crystal; space group; system; theory; remark; result; measured
AlAgSiO4; I-4, no. 82; -; DFT (r2SCAN); signs depend on the cell's orientation; "nonlinear optical coefficient d31 -0.41 pm/V; nonlinear optical coefficient d14 0.04 pm/V"; -
ZnRh5Y2B2; P4/mbm, no. 127; -; DFT (r2SCAN); -; "Y-site V_zz 10.0 ×10²¹ V/m²; electric field gradient asymmetry η at the yttrium nucleus 0.52; Zn-site V_zz 2.17 ×10²¹ V/m²; electric field gradient asymmetry η at the zinc nucleus 0.00; Zn NQCC (absolute value) 6.41 MHz; highest nuclear quadrupole resonance frequency of zinc 1.92 MHz"; -
RbHf2W5Bi; P4/nmm; -; a learned potential, on a structure that the potential relaxed and DFT didn't; -; "MLIP-relaxed volume (no DFT relaxation) 22.42 Å3/atom; MLFF formation energy E_form of the MLFF-optimised structure without DFT re-optimisation -0.073 eV/atom; MLIP energy above competing phases (MLIP-relaxed structure, no DFT relaxation) 117 meV per atom"; -
β-aluminum telluride; -; -; r²SCAN+rVV10 shifted to the HSE06 gap; -; "refractive index (589 nm, 5° from c) 2.76; real part of the refractive index for E ∥ b at 589 nm 2.83; refractive index nearly perpendicular to (100) at a wavelength of 589 nm 2.92"; -
GST124; R3m, no. 160; -; r²SCAN+SOC; The undoped crystal's own electrons and holes change the coefficient by 10 μV/K or more up to 10¹⁹ per cm³ at 300 K, up to 10²⁰ at 600 K and up to 10²⁰ at 900 K, and the second set's often at heavier doping and lower temperature too. Those values hang on the overlap, and on giving electrons and holes the same relaxation time. r2SCAN can close a real gap. HSE06 gives these bands no gap; "undoped Seebeck coefficient at room temperature 12 μV K⁻¹; undoped Seebeck coefficient at 600 K 25 μV K⁻¹; undoped Seebeck coefficient at 900 K 22 μV K⁻¹"; -
ZnCuSe2; R3m, no. 160; -; DFT (r2SCAN); -; "Cu-site V_zz -2.67 ×10²¹ V/m²; electric field gradient asymmetry η at the copper nucleus 0.00; Cu NQCC (absolute value) 14.2 MHz; highest nuclear quadrupole resonance frequency of copper 7.10 MHz; Zn-site V_zz 0.59 ×10²¹ V/m²; electric field gradient asymmetry η at the zinc nucleus 0.00"; -
CsRbPb2Br6; P4/mmm; -; DD-RSH-CAM; doubtful: the k-points may have missed a band edge, or a crossing of bands; calculated minimum vertical band gap 2.950 eV; -
cubic magnesium stannide; -; Sc substitutional on Mg; r²SCAN with HSE06 band edges; -; "(+1/0) defect level above the top of the valence band 0.13 eV; (+1/0) defect level below the bottom of the conduction band 0.06 eV"; -
Sn2CuIn; P4/mmm; -; DFT (LDA); -; "electronic density of states near the Fermi level (within about 0.2 eV) 0.433 states/eV per atom; mean Fermi speed 10.46 10⁵ m/s"; -
hübnerite (manganese tungstate); -; -; DFT (PBEsol); not the ground state; "harmonic mean of the directional hole effective masses 0.866 m_0; largest local spin magnetic moment μ_spin 4.096 μ_B"; ordered moment = 4.6 μB (for Mn, at a low temperature, by neutron powder diffraction, on a polycrystal)
ordered Mg0.5Zn0.5Ga; P4/mmm, no. 123; -; DFT (r2SCAN); -; "logarithmic average phonon frequency ω_log in r2SCAN 11.0 meV; London magnetic penetration depth of the defect-free crystal from r2SCAN 25 nm; r2SCAN superconducting coherence length in the clean limit 363 nm; superconducting gap variation over the Fermi surface (r2SCAN) 29 %; product λ⟨ω²⟩ of EPC constant and mean square phonon frequency 138.3 meV²"; -
IrTe6I3; R-3c, no. 167; -; rev-vdW-DF2; -; E_form -0.17 eV/atom; -
K2SiH2F4; C2/m, no. 12; -; DFT (r2SCAN); -; "electron effective mass along a direction 8° from [100] 0.92 m_0; m_e* along b 1.1 m_0; effective electron mass at 8° to the ab-plane normal 6.5 m_0"; -
WK3OS3Cl; Pca2_1, no. 29; -; r²SCAN+rVV10; -; "ΔE_hull 0.0 meV per atom; cohesive energy 4.38 eV/atom; ρ 3.16 g/cm3; E_form (SOC) -1.650 eV/atom"; -
γ-UNa2F6; -; -; DFT (r2SCAN); -; bulk modulus B 52 GPa; -
Bi2AgS3F; P2_1/m, no. 11; -; DFT (r2SCAN); -; "hole effective mass along [010] 0.46 m_0; a-axis hole mass m_h,a 0.57 m_0; effective mass of holes along c* 2.7 m_0"; -
ε-molybdenum trioxide; -; O self-interstitial, in equilibrium with the phases into which the crystal would decompose; r²SCAN+rVV10 with HSE06 band edges; -; defect formation enthalpy with the Fermi energy at midgap 2.07 eV; -
FeTi3Sb2P6O24; R3, no. 146; -; r²SCAN+U; -; "ΔE_hull 66 meV per atom; ρ 3.48 g/cm3; E_form (SOC) -2.480 eV/atom"; -
SrBi2Ta2O9; I4/mmm; electrons; HSE06+SOC; -; "Seebeck coefficient at 600 K and a carrier concentration of 1e+18 cm⁻³ -618 μV K⁻¹; Seebeck coefficient at 600 K and a carrier concentration of 1e+19 cm⁻³ -420 μV K⁻¹; Seebeck coefficient at 600 K and a carrier concentration of 1e+20 cm⁻³ -226 μV K⁻¹; Seebeck coefficient at 600 K and a carrier concentration of 1e+21 cm⁻³ -52 μV K⁻¹"; -
Sr2InRhO6; P21/c; -; DFT (r2SCAN); -; "C44 67.3 GPa; C55 66.9 GPa; C66 71.6 GPa; C15 -6.0 GPa; C25 3.5 GPa; C35 -0.8 GPa"; -
magnesium boron nitride; P4/mmm, no. 123; -; hybrid DFT (HSE06); -; calculated energy band gap 1.36 eV; -
WTiCa2O6; P-1, no. 2; -; r²SCAN+U shifted to the HSE06 gap; -; "zero-frequency electronic refractive index 2.62; electronic dielectric constant 6.85; Δn(λ → ∞) 0.148; Δn(589 nm) 0.445; direct absorption edge (α = 1 μm⁻¹) 1.36 eV"; -
In0.125Ga0.875As0.8125P0.1875/GaAs interface, coherently strained to (001)-oriented GaAs; -; -; HSE06+SOC; -; "conduction band offset E_c(GaAs) − E_c(In0.125Ga0.875As0.8125P0.1875) 0.041 eV; valence band offset E_v(In0.125Ga0.875As0.8125P0.1875) − E_v(GaAs) -0.039 eV; calculated band gap E_g of In0.125Ga0.875As0.8125P0.1875 1.302 eV; calculated band gap E_g of GaAs 1.304 eV"; -
C13H14ClN5; P-1; -; r²SCAN+rVV10; -; "C11 29.9 GPa; C12 8.1 GPa; C13 10.2 GPa; C22 15.5 GPa; C23 9.8 GPa; C33 25.9 GPa"; -
CaYAuSe3; P21/m; Y vacancy, in the growth that favours it most; r²SCAN with HSE06 band edges; further charges may be stable; defect formation enthalpy with the Fermi energy at midgap 1.39 eV; -
Co6W6C; Fd-3m, no. 227; neutral Co vacancy, site 32e at 0.21 0.21 0.21, Co-rich; DFT (r2SCAN); -; formation enthalpy 1.65 eV; -
Ag3SbF12; P-1, no. 2; -; DFT (r2SCAN); -; "C11 32.4 GPa; C12 27.2 GPa; C13 1.9 GPa; C22 46.4 GPa; C23 7.4 GPa; C33 67.9 GPa"; -
In2RhMgBa; P4/mmm, no. 123; -; DFT (r2SCAN); -; "Mg NQCC (absolute value) 17.9 MHz; highest nuclear quadrupole resonance frequency of magnesium 5.36 MHz; Rh-site V_zz 1.73 ×10²¹ V/m²; electric field gradient asymmetry η at the rhodium nucleus 0.00; In-site V_zz -28.2 ×10²¹ V/m²; electric field gradient asymmetry η at the indium nucleus 0.34"; -
paramontroseite vanadium dioxide; -; +1.2% biaxial strain in the (010) plane; DFT (PBEsol); -; average volume per atom 10.6 Å3/atom; unstrained VO2 (Pnma): volume = 11.21 Å³/atom (diffraction)
NbUSrO6; P-31c, no. 163; -; r²SCAN+U shifted to the HSE06 gap; -; "zero-frequency electronic refractive index 2.01; electronic dielectric constant 4.02; RI at 589 nm 2.06; Δn(λ → ∞) 0.202; Δn(589 nm) 0.224; reciprocal dispersive power 28"; -
Al3Ga3P2Sb4; P3m1, no. 156; -; DFT (r2SCAN); without LO-TO splitting; top zone-centre optical mode 423 cm⁻¹; -
ordered Ba0.625Sr0.375; Pmm2, no. 25; -; DFT (r2SCAN); -; incompressibility K 9.7 GPa; -